crystal & symmetry & system & theory & remark & result & experiment \\
\hline
GdPd$_{3}$ & Pm-3m, #221 & - & PET-OMATPES (a learned potential that was trained on r2SCAN), at its own relaxed structure and not DFT's & - & average volume per atom 17.4 Å^3/atom & volume = 16.98 Å³/atom (diffraction) \\
ordered Mg$_{0.5}$Cd$_{0.5}$Se & I-42d, #122 & - & r²SCAN & - & net magnetization 0.00 μB per atom & - \\
Ti8GaGe2 & C2/m & - & r²SCAN & - & modulus of the germanium nuclear quadrupole coupling e²Qq/h 20.1 MHz; highest ν$_{NQR}$(Ge) 3.31 MHz & - \\
tetragonal Bi$_{4}$Ti$_{3}$O$_{12}$ & - & n-type carriers & r2SCAN with spin–orbit coupling & - & peak τ-scaled power factor σS²/τ at 300 K under the constraint abs(S) ≥ 100 μV K⁻¹ 2.8 ×10¹⁰ W/(m K² s); peak τ-scaled power factor σS²/τ at 600 K under the constraint abs(S) ≥ 100 μV K⁻¹ 8.8 ×10¹⁰ W/(m K² s) & - \\
TiTa$_{2}$NiAl$_{8}$ & Pmm2, #25 & - & PET-OMat-S (machine-learned potential) & - & average volume per atom 15.5 Å^3/atom & - \\
Ni$_{7}$Ag$_{2}$ & P-62m, #189 & on the lattice of Ni7Cu2 & PBEsol & - & transverse elastic wave velocity in the polycrystal 2.125 km s⁻¹; Debye temperature from elastic constants 326.6 K & - \\
YAgHg$_{2}$F$_{8}$ & I-4m2, #119 & - & r²SCAN & - & net magnetization 0.00 μB per atom & - \\
SrSnO$_{2}$ & Pmmn, #59 & (0 0 1) surface plane, terminated by Sn over 2 O, from the bulk band edges & HSE06 & - & CBM depth below vacuum 3.96 eV & - \\
CeCdV$_{2}$O$_{8}$ & I-4m2, #119 & - & r²SCAN & - & electric field gradient V$_{zz}$ at Ce 6.74 ×10²¹ V/m²; cerium electric field gradient (EFG) asymmetry parameter 0.00; electric field gradient V$_{zz}$ at Cd 5.69 ×10²¹ V/m²; cadmium electric field gradient (EFG) asymmetry parameter 0.00 & - \\
SrF$_{2}$ & P-62m, #189 & - & PBEsol & without LO-TO splitting & top zone-centre optical mode 386 cm-1 & SrF2 (fluorite, Fm-3m): highest zone-centre phonon = 383 cm⁻¹ (300 K) \\
Ni$_{2}$IrPt$_{2}$ & R-3m, #166 & - & r²SCAN & - & average interband ε₂ between 800 and 2500 nm 68 & - \\
La$_{2}$Pt$_{3}$Si & Pmm2, #25 & - & r2SCAN+rVV10 & - & average volume per atom 22.1 Å^3/atom & - \\
MgBeSn$_{2}$As$_{4}$ & I-4, #82 & - & PBEsol & - & m$_{e}$* 0.05 m_0 & - \\
Ba$_{3}$Ti$_{2}$O$_{7}$ & Fmm2, #42 & H$_{i}$ defect & DD-RSH-CAM & - & charge-state transition level (+/-) referenced to the VBM 4.11 eV; charge-state transition level (+/-) under the CBM 0.92 eV & - \\
Sr2MgZn2 & C2/c & - & r²SCAN & - & formation enthalpy -0.18 eV atom⁻¹ & - \\
HoIrF$_{7}$ & P2$_{1}$, #4 & - & r²SCAN & - & density-of-states mass of conduction electrons 14 m_0; conduction band effective density of states N$_{c}$ at 300 K 1.4e+21 cm⁻³; energy of the next same-spin conduction band above the lowest conduction band 0.00 eV; energy offset to the CBM of the other spin channel 2.44 eV; effective mass of a hole (m*$_{h}$) 31 m_0; valence band DOS mass 15 m_0 & - \\